Rb2CuVS4 (No. 70); GGA-PBE; atomic volume: 28 Å3/atom [measured: volume = 26.55 Å³/atom (293 K, diffraction)]
Ni2ZrAl (No. 194); r²SCAN; volumetric mass density: 6.76 g/cm^3; cohesive energy: 5.29 eV atom⁻¹; total density of states (TDOS) at E_F: 0.72 per eV per atom
InTa2S4 (Imm2); r²SCAN; volumetric mass density: 6.48 g/cm^3; cohesive energy: 5.41 eV atom⁻¹; total density of states (TDOS) at E_F: 0.316 per eV per atom
rock-salt lead selenide (No. 225), +1.5% uniaxial strain along [001]; GGA-PBEsol (remark: without LO-TO splitting); maximum zone-center phonon frequency (no LO-TO splitting): 55 1/cm [measured: unstrained PbSe (NaCl type, Fm-3m): zone-centre TO phonon = 44 cm⁻¹ (77 K)]
NaMnF3 (Pnma); r²SCAN; maximal altermagnetic spin-splitting energy: 0.01 eV; average altermagnetic (AM) splitting of opposite-spin bands: 0.002 eV; energy of the lowest non-altermagnetic order relative to the lowest altermagnetic order: 12.8 meV per magnetic atom
YMgGe (No. 194), on the lattice of YAuGe; GGA-PBE; D(E) averaged from about 0.2 eV below to about 0.2 eV above E_F: 0.537 states/eV per atom
Au2Sb4Te3 (P-3m1), wavelength: 633, thickness: 10; PBEsol, from the optical spectrum; plasma frequency of the Drude term: 6.23 eV
tantalum disulfide (TaS2), 2D slab; GGA-PBE; D(E) averaged from about 0.2 eV below to about 0.2 eV above E_F: 0.743 states/eV per atom
Rb2LiAlF6 (No. 166), element: Li, hole: whole; r2SCAN, with a whole hole; Li K-edge energy at the first inflection point (full core hole): 61.80 eV; Li K-edge first-peak energy with a full core hole: 62.30 eV; absorption cross-section at the first Li K-edge peak with a full core hole: 27.13 Mb; position of the most intense feature in the lithium K-edge spectrum calculated with a full 1s hole: 62.30 eV
CsV2O5 (No. 40); r2SCAN+U; atomic volume: 18 Å3/atom [measured: CsV2O5 (P21/c): volume = 16.89 Å³/atom (diffraction)]
K2SrP6 (No. 187); LAK; atomic volume: 27 Å3/atom
Ba2TiSnO6 (No. 123); GGA-PBEsol (remark: doubtful: it includes the strain energy of another functional's geometry); heat of formation: -2.8 eV atom⁻¹
ordered Ga0.5In0.5P (No. 115); GGA-PBEsol; hole effective mass (harmonic mean over directions): 0.165 m_e
zinc-blende AlAs (F-43m), -1% uniaxial strain along [111]; PET-OMat-S (machine-learned potential); elastic strain energy: 0.887 meV per atom; uniaxial stress (tension positive): -1.218 GPa
CsCl-type MgPd; GGA-PBEsol; heat of formation: -0.7 eV atom⁻¹
NiPdPt2O6 (No. 55); r2SCAN+U; volumetric mass density: 9.77 g/cm^3
strontium metavanadate (SrV2O6) (No. 12); GGA-PBEsol; magnetization M: 0.0 μB per atom
C8H6O4S2 (P-1); r2SCAN+D4; heat of formation: -0.4 eV atom⁻¹
NaSrBiF6 (No. 143); HSE; computed minimum direct energy gap: 7.02 eV; volumetric mass density: 5.69 g/cm^3
InTaF6 (No. 225); r²SCAN; atomic volume: 26 Å3/atom
CaRh2P2 (No. 139), on the lattice of BaRh2P2; GGA-PBEsol; product of resistivity and electron mean free path along the c direction: 14.72 10⁻¹⁶ Ω m²
GaAl2P2As (P3m1), +3% biaxial strain in the (0001) plane; GGA-PBEsol; lattice strain Δd/d_0 of the (0001) planes: -1.471 %
Cs3AuSn4 (No. 59); r2SCAN+rVV10; magnetization M: 0.0 μB per atom
TaMoS4 (No. 187); r²SCAN; heat of formation: -1.1 eV atom⁻¹